{"formula": "LaRuZn3", "sg": "P21/m", "xc": "r2SCAN", "g(E_F) [per eV per atom]": 0.46}
{"formula": "RbThSe2Cl", "sg": "P21/m", "xc": "r2SCAN+rVV10", "Rb 4p PDOS per atom integrated over occupied states": 6.0, "barycentre of the filled part of the Rb 4p band referenced to the valence band edge E_v [eV]": -9.66, "Th 6d PDOS per atom integrated over occupied states": 2.2, "Th 5f PDOS per atom integrated over occupied states": 0.6, "barycentre of the filled part of the Th 5f band referenced to the valence band edge E_v [eV]": -0.78, "Se 4p PDOS per atom integrated over occupied states": 4.7}
{"formula": "HfIrAuIn", "sg": "F-43m", "case": "at the lattice parameters of HfIrCuIn", "xc": "rSCAN", "density of states N(E) averaged over approximately E_F ± 0.2 eV [states/eV per atom]": 0.482, "average v_F [10⁵ m/s]": 5.762}
{"formula": "ordered Zr0.5Ti0.5GeSi", "sg": "C2/m", "xc": "PBEsol", "density of states N(E) averaged over approximately E_F ± 0.2 eV [states/eV per atom]": 0.596, "G_Hill [GPa]": 81.85, "E_VRH [GPa]": 202.1, "intraband plasma frequency ω_p (isotropic average) [eV]": 5.635, "ρ_0λ averaged over transport directions [10⁻¹⁶ Ω m²]": 10.21, "polycrystalline Poisson's ratio ν (Hill average)": 0.234}
{"formula": "C8H12FNO4S", "sg": "P-1", "xc": "r2SCAN", "band gap E_g neglecting spin-orbit coupling (r2SCAN) [eV]": 3.58}
{"formula": "Zr3V2Ga6", "sg": "Pmmn", "xc": "r2SCAN", "largest sphere-integrated spin magnetic moment [Bohr magnetons]": 1.66, "average spin splitting within 1 eV below the valence band maximum [eV]": 0.044, "average spin splitting within 1 eV above the conduction band minimum [eV]": 0.075, "maximum current spin polarization [%]": 11, "relative energy of the lowest-lying non-altermagnetic spin structure (lowest altermagnet taken as zero) [meV per magnetic atom]": 17}
{"formula": "SrTiO3", "sg": "R-3c", "measured": "SrTiO3 (perovskite, Pm-3m): formation enthalpy = -1653 kJ/mol (galvanic cell measurements)", "xc": "PBEsol", "E_form [eV per atom]": -3.29}
{"formula": "Cs2KScF6", "sg": "Fm-3m", "xc": "r2SCAN", "atomic volume [Å^3/atom]": 19.3}